First-principles data

Within PBEsol+DMFT, L12 Zn3Mn (remark: not the ground state) is found to have a largest paramagnetic-state d-shell local moment at long times of 2.533 μ_B and a largest instantaneous d-shell magnetic moment of 2.897 μ_B. ZnIn2Ga9 (P4/mmm) was studied in r2SCAN, where its reflectivity for light of wavelength 450 nm equals 87 %, its reflectivity for light of wavelength 550 nm equals 86 %, its reflectivity for light of wavelength 633 nm equals 86 % and its reflectivity for light of wavelength 650 nm equals 86 %. Within PBEsol+D3(BJ), β-Sn (I41/amd) (+1% biaxial strain in the (110) plane) is found to have a mean atomic volume of 26.1 Å3/atom. When unstrained Sn (I41/amd) is measured, the volume is 27.06 Å³/atom (298 K, diffraction). Within HSE06 with spin–orbit coupling, the In0.5625Al0.3125Ga0.125P/GaAs interface (substrate: GaAs(110)) is found to have a conduction band discontinuity ΔE_c (positive if higher in GaAs) of -0.210 eV, a valence band discontinuity ΔE_v (positive if higher in In0.5625Al0.3125Ga0.125P) of -0.597 eV, a calculated E_g(In0.5625Al0.3125Ga0.125P) of 2.111 eV and a calculated E_g(GaAs) of 1.304 eV.